Q: What does r2SCAN meta-GGA give for CaMg$_{15}$In$_{4}$ (P4/mmm)?
A: The atomic volume is 23 Å³/atom.

Q: What does r²SCAN+SOC give for YScGa$_{2}$ (Amm2)?
A: The atomic volume is 22 Å³/atom.

Task: estimate the r2SCAN meta-GGA result for YPt2Ag3 (Imm2).
Answer: atomic volume 18 Å³/atom

Q: What does DFT (PBEsol) give for ordered ZnS$_{0.5}$Te$_{0.5}$ (R3m)?
A: The atomic volume is 23 Å³/atom.

Q: What does r2SCAN meta-GGA give for AgAl4 (R-3m)?
A: The atomic volume is 16 Å³/atom.

Task: estimate the r2SCAN meta-GGA result for rutile TaO2 (P42/mnm) (-1.2% biaxial strain in the (110) plane).
Answer: atomic volume 12 Å³/atom
In the lab, unstrained TaO2 (I41/a) shows a volume of 11.31 Å³/atom (diffraction).

Task: estimate the r2SCAN meta-GGA result for Nb3NiSi2 (Pnma).
Answer: atomic volume 15 Å³/atom

Task: estimate the r2SCAN meta-GGA result for ScRuCuAl (Pmmm).
Answer: atomic volume 15 Å³/atom